Simulation summary

HSE06 + spin-orbit coupling run on Hg2Cr2O8·H2O (space group C2/c), holes finished: Seebeck coefficient at 900 K (doping 1e+18 per cm³) = 798 μV/K, Seebeck coefficient at 900 K (doping 1e+19 per cm³) = 600 μV/K, Seebeck coefficient at 900 K (doping 1e+20 per cm³) = 401 μV/K, Seebeck coefficient at 900 K (doping 1e+21 per cm³) = 202 μV/K
r2SCAN with HSE06 band edges run on potassium strontium fluoride KSrF3 (space group Pmmn, #59), v_Sr center (remark: By its imaginary polar vibration the perfect crystal would distort at 0 K, and these numbers are for the undistorted form) finished: transition level above valence band (0/-1) = 1.37 eV, transition level below conduction band (0/-1) = 6.86 eV, transition level above valence band (-1/-2) = 1.64 eV, transition level below conduction band (-1/-2) = 6.59 eV
DFT (r2SCAN) run on lanthanum gold carbide La4AuC (space group C2/c, #15) finished: colour CIELAB (L*) = 78, colour CIELAB (a*) = -1, colour CIELAB (b*) = 3, colour CIELAB (C*) = 3
r2SCAN with HSE06 band edges run on lithium niobium oxide LiNb3O8 (space group Cmcm, #63), v_Li center, in the growth that favours it most finished: formation energy with Fermi level in mid gap = 1.56 eV
r2SCAN+U run on Rb2Cu3CrF12 (space group C2/m) finished: energy above hull = 20 meV/atom, density = 3.90 g/cm³
DFT (r2SCAN) run on Zr2Ti3Ru intermetallic (space group R-3m, #166) finished: states at the Fermi level per eV per atom of its element (Zr 4d) = 0.98, states at the Fermi level per eV per atom of its element (Ti 3d) = 1.12, states at the Fermi level per eV per atom of its element (Ru 4d) = 0.10
DFT-PBEsol run on BaAg2 intermetallic (space group P6/mmm, #191) (remark: doubtful: two programs disagree under PBEsol) finished: refractive index at 193 nm = 0.995
a photovoltaic cell's simulation (drift-diffusion, with HSE06's gap and AMSET on r2SCAN's bands) run on InSiTe3 (space group R-3, #148), light: sun, lifetime: 1, gap: HSE06, bands: semilocal finished: cell efficiency in sunlight = 10.2 %, open-circuit voltage in sunlight = 0.49 V, short-circuit current per watt in sunlight = 294 mA/W, fill factor in sunlight = 71 %
r2SCAN+rVV10 run on Ba3ThSe7 (space group Imm2) finished: electrons per atom (filled shells, Ba 5p) = 6.0, band centre from the valence band top (filled shells, Ba 5p) = -12.24 eV, electrons per atom (filled shells, Th 6d) = 2.4, electrons per atom (filled shells, Th 5f) = 0.7, band centre from the valence band top (filled shells, Th 5f) = -1.00 eV, electrons per atom (filled shells, Se 4p) = 4.8
r2SCAN + spin-orbit coupling run on strontium sulfoapatite (Sr10(PO4)6S), conduction electrons finished: Seebeck coefficient at 300 K (doping 1e+18 per cm³) = -479 μV/K, Seebeck coefficient at 300 K (doping 1e+19 per cm³) = -284 μV/K, Seebeck coefficient at 300 K (doping 1e+20 per cm³) = -118 μV/K, Seebeck coefficient at 300 K (doping 1e+21 per cm³) = -29 μV/K
BEEF-vdW run on Ca3Al2Si3O12 (space group Ia-3d, #230) finished: longitudinal speed of sound = 8.97 km/s, transverse speed of sound = 5.29 km/s, Debye temperature = 791 K [expt.: longitudinal speed of sound 9.331 km/s (295 K, Voigt-Reuss-Hill average of measured elastic constants), transverse speed of sound 5.43 km/s (grossular, 298 K, Voigt-Reuss-Hill average), Debye temperature 819 K (298 K, from elastic constants)]
r2SCAN with HSE06 band edges run on Ni2In/AlGaN2 (000-1) (remark: this method failed its lab check) finished: electron barrier = 2.59 eV, hole barrier = 1.59 eV
r2SCAN, from the Fermi surface run on WAl intermetallic (space group P4/nmm, #129) finished: mean plasma frequency = 4.57 eV
SevenNet-0 (machine-learned potential) run on Ti4Zn3 (space group P6/mmm) finished: formation energy = -0.20 eV per atom
r2SCAN with HSE06 band edges run on Ba2(BO3)Br (space group P-3m1, #164), Si_B center, in the growth that favours it most finished: formation energy with Fermi level at valence band top (charge +1) = -1.23 eV, formation energy with Fermi level at valence band top (charge 0) = 1.71 eV, formation energy with Fermi level at valence band top (charge -1) = 5.39 eV
hybrid DFT (HSE06) run on cadmium platinum oxide Cd2PtO4 (space group Pbam, #55) finished: theoretical band gap = 2.05 eV
DFT (r2SCAN) run on B20 NiSi finished: density = 6.476 g/cm³, mean distance to the nearest neighbour = 2.334 Å, lattice constant a = 4.465 Å, mean distance from the Si site to its 13 nearest neighbours = 2.560 Å [expt.: NiSi (B31 (MnP type), Pnma): density 5.86 g/cm³]
DFT (r2SCAN) run on samarium thallium hydride Sm2TlH2 (space group I4/mmm, #139) finished: volume = 18.8 Å³ per atom
r2SCAN with HSE06 band edges run on ordered ZnSe0.25S0.75 (space group R3m, #160), Se_Zn center, site 3a at 0 0 0.5, in the growth that favours it most (remark: further charges may be stable) finished: formation energy with Fermi level at valence band top (charge +2) = 2.04 eV, formation energy with Fermi level at valence band top (charge +1) = 1.91 eV, formation energy with Fermi level at valence band top (charge 0) = 2.28 eV, formation energy with Fermi level at valence band top (charge -1) = 3.96 eV, formation energy with Fermi level at valence band top (charge -2) = 5.89 eV
DFT (r2SCAN) run on calcium scandium rhodium silicide Ca2ScRh5Si2 (space group P4/mbm, #127) finished: reflectance (450 nm) = 38 %, reflectance (550 nm) = 47 %, reflectance (633 nm) = 51 %, reflectance (650 nm) = 52 %
r2SCAN+U and HSE06 run on double perovskite Ca2FeSbO6 finished: highest polar longitudinal frequency = 742 cm-1
r2SCAN + spin-orbit coupling run on ordered InAs0.25P0.75 (space group P-43m, #215) (remark: The undoped crystal's own electrons and holes change the coefficient by 10 μV/K or more up to 10¹⁸ per cm³ at 900 K, and the second set's often at heavier doping and lower temperature too. Those values hang on the gap, and on giving electrons and holes the same relaxation time. r2SCAN usually makes a gap too narrow. HSE06 gives these bands a gap of 1.10 eV) finished: undoped conductivity over relaxation time (600 K) = 0.0018 ×10¹⁸ per Ω m s, undoped conductivity over relaxation time (900 K) = 0.043 ×10¹⁸ per Ω m s
hybrid DFT (HSE06) run on YZn3P3 (space group P63/mmc) finished: formation energy = -0.75 eV per atom
r2SCAN+rVV10 with HSE06 band edges run on P63/mmc MoSe2(0001) on Fd-3m ZnGa2O4(111) finished: valence offset (film less substrate) = 0.271 eV, conduction offset (film less substrate) = -2.75 eV